First-principles data

DFT (r2SCAN) predicts that Na₂PdS₂ (No. 36) has a highest lattice vibrational frequency of 348 1/cm, a highest LO phonon frequency at Γ of 348 1/cm, an average phonon frequency ⟨ω⟩ of 184 1/cm, a Debye temperature from the mean phonon frequency of 353 K, a widest phononic band gap of 0 1/cm and a zero-point energy (ZPE) of 34.2 meV atom⁻¹. HSE06 + SOC gives the In₀.₃₁₂₅Ga₀.₆₈₇₅P₀.₈₇₅Sb₀.₁₂₅/GaP₀.₂₅As₀.₇₅ interface, (001) orientation, at the in-plane lattice constant of In₀.₃₁₂₅Al₀.₆₈₇₅P an electron barrier from In0.3125Ga0.6875P0.875Sb0.125 into GaP0.25As0.75 of -0.042 eV, a hole barrier from In0.3125Ga0.6875P0.875Sb0.125 into GaP0.25As0.75 of 0.039 eV, a computed band gap Eg of In₀.₃₁₂₅Ga₀.₆₈₇₅P₀.₈₇₅Sb₀.₁₂₅ of 1.639 eV and a computed band gap Eg of GaP0.25As0.75 of 1.636 eV. HSE06 + SOC gives electrons in La2SiO5 (C2/c) a peak thermoelectric power factor per relaxation time at 300 K of 3.3 ×10¹⁰ W/(m K² s), a peak thermoelectric power factor per relaxation time at 600 K of 8.1 ×10¹⁰ W/(m K² s) and a peak thermoelectric power factor per relaxation time at 900 K of 11 ×10¹⁰ W/(m K² s). DFT (r2SCAN) predicts that monazite NdPO₄ (evaluated at temperature T = 300 K) has a lattice thermal conductivity along the a axis of 4.3 W m⁻¹ K⁻¹, a lattice contribution to the b-axis thermal conductivity of 3.5 W m⁻¹ K⁻¹ and a κL,c of 3.9 W m⁻¹ K⁻¹. Measurements on it find a thermal conductivity of 4.4 W/(m K) (polycrystal, 323 K). r2SCAN+U predicts that K₂TlNpBr₆ (No. 14) has a local magnetic moment on Np of 3.77 μ_B. r2SCAN+rVV10 predicts that SrLaCuTe₂Se (No. 63) has a ΔE_hull of 51 meV atom⁻¹, an E_coh per atom of 4.58 eV atom⁻¹, a crystal density of 5.93 g/cm³ and a formation energy with SOC of -1.570 eV atom⁻¹. r2SCAN with its own U and V gives marcasite-type RuP₂ (r2SCAN-optimized structure) a computed E_gap of 0.52 eV. When it is measured, the optical gap is 0.8 eV (300 K, direct). DFT (r2SCAN) gives MoAl₁₂ (No. 204) an elastic stiffness constant C11 of 182 GPa, an elastic stiffness constant C12 of 53.0 GPa and an elastic stiffness constant C44 of 64.2 GPa. r2SCAN+rVV10 gives LaSe₂ (No. 129) an unscreened Drude plasma energy of 4.97 eV, a lowest bare plasma energy over all polarisations of 0.17 eV, an energy of the lowest plasmon mode of 2.12 eV, a width of the transparency window above the plasmon of 0.00 eV, an opaque-surface solar absorptance α_sol of 51 % and a daylight transmittance of a 10 nm film of 81 %. r2SCAN+U predicts that CeMgInBr₆ (No. 163) has an occupation n_4p per Br atom of 5.5 and a Br 4p-band center vs. VBM (occupied states) of -2.41 eV. r2SCAN+U gives Ca₃V₅O₁₂ (No. 15) a 300 K effective density of valence-band states NV of 2.1e+20 per cm³, a spacing between the uppermost valence band and the next one of like spin of 0.00 eV and a depth of the opposite-spin valence-band top below the VBM of 2.92 eV. r2SCAN+U gives Fe₂PaWO₈ (No. 119) a tungsten electric field gradient (Vzz) of 19.5 ×10²¹ V/m² and a tungsten electric field gradient (EFG) asymmetry parameter of 0.04. hybrid DFT (HSE06) gives CaAl₂Se₂S₂ (No. 81) a computed minimum direct band gap of 4.579 eV. DFT (PBEsol) predicts that CoPd₅ (No. 189) (+0.75% biaxial strain parallel to (101̄0)) has a cell volume per atom of 14.2 Å³ per atom. DFT (r2SCAN) predicts that Hf₅ZrGa₃N₃ (No. 8) has an average bond length from Hf to its 3 closest atoms of 2.240 angstrom and an average bond length from Zr to its 3 closest atoms of 2.267 angstrom. vdW-DF-cx gives a Si atom occupying a Co lattice site in Ta₂Co (No. 140) (substituted fraction x = 1/8) an average DOS within approximately ±0.4 eV of the Fermi level of 0.938 states/eV per atom.